formula & space group & system & method & remark & result & experimental value \\
\hline
CeNiNpO6 & P-31c, #163 & - & r2SCAN+U & - & density-of-states mass of conduction electrons 40 m_e; conduction band effective density of states Nc at 300 K 6.4e+21 cm⁻³; splitting between the lowest CB and the next like-spin CB 0.00 eV; exchange splitting between the conduction band minima of the two spin channels 0.05 eV; hole density-of-states effective mass 37 m_e; effective density of states at the valence band edge at 300 K 5.6e+21 cm⁻³ & - \\
Ba5Se4S & Immm, #71 & Br on the Se site, Wyckoff position 4j (0.5, 0, 0.3), chemical potential limit giving the lowest defect formation energy & r2SCAN+rVV10 with HSE06 band edges & - & defect formation energy at mid-gap -1.23 eV & - \\
dicalcium nitride & P-3m1, #164 & - & r2SCAN+rVV10 & - & absolute value of eQV_zz/h at the nitrogen nucleus 0.649 MHz; highest N NQR frequency 0.487 MHz & - \\
ZrC(100)/PtS2 monolayer contact & - & - & r2SCAN+rVV10 with HSE06 band edges & this method failed a lab check: a barrier's change between two contacts, against spectra & Ec − EF at the interface 0.625 eV; EF − Ev at the interface 2.03 eV & - \\
Cr4As3 & Cm, #8 & - & r2SCAN & - & largest sphere-integrated spin magnetic moment 3.30 Bohr magnetons & - \\
Mo2SiGe3 & Amm2, #38 & - & LDA & doubtful: it includes the strain energy of another functional's geometry & enthalpy of formation -0.27 eV/atom & - \\
LaAgTiO4 & P4/nmm & - & r2SCAN & - & EFG tensor eigenvalue Vzz for Ti 2.95 ×10²¹ V/m²; Ti quadrupolar asymmetry parameter ηQ 0.00; absolute value of eQV_zz/h at the titanium nucleus 17.6 MHz; highest Ti NQR frequency 3.78 MHz & - \\
Cd4SSe3 & R3m & -1% biaxial strain in the (0001) plane & HSE06 & - & theoretical E_gap 1.51 eV & - \\
NbCoPt2 & P4/mmm, #123 & - & r2SCAN & - & mean net atomic charge of Nb from Bader analysis 1.54 e; mean net atomic charge of Co from Bader analysis 0.19 e; mean net atomic charge of Pt from Bader analysis -0.87 e & - \\
Dy3CuGeSe7 & P63 & - & r2SCAN & - & Dy 5d electron count per atom (filled states) 1.8; Cu 3d electron count per atom (filled states) 9.7; occupied Cu 3d band center relative to the valence band maximum -1.80 eV; Ge 4s electron count per atom (filled states) 1.3; occupied Ge 4s band center relative to the valence band maximum -9.74 eV; Ge 4p electron count per atom (filled states) 2.2 & - \\
LiTiRhSn & F-43m, #216 & - & PBEsol & - & bulk modulus B0 141 GPa & - \\
tantalum digermanide & I4/mmm, #139 & - & r2SCAN & - & volume 16.1 A^3/atom & TaGe2 (P6222): volume = 15.79 Å³/atom (diffraction) \\
Sr2Sn3O8 & C2/m, #12 & - & HSE06 & - & theoretical E_gap 4.07 eV & - \\
Ba2N2Br & C2/c, #15 & -2.4% strain along [100], no Poisson relaxation & PBEsol & - & mean density of states in a window of roughly ±0.2 eV centred on EF 0.434 states/eV per atom; total energy per atom referenced to zero strain 2.996 meV atom⁻¹; stress along the uniaxial loading direction (positive for tension) -1.749 GPa & - \\
RbSmO2(10-11) on top of Si(111), coincidence cell 2 & - & - & r2SCAN+rVV10 & - & shortest nearest-neighbor distance across the interface 1.69 Å & - \\
CsCaNpBr6 & P-31c, #163 & - & r2SCAN+rVV10 shifted to the HSE06 gap & - & refractive index at 589 nm (E ⊥ c) 1.70; RI at 589 nm (along c) 1.68 & - \\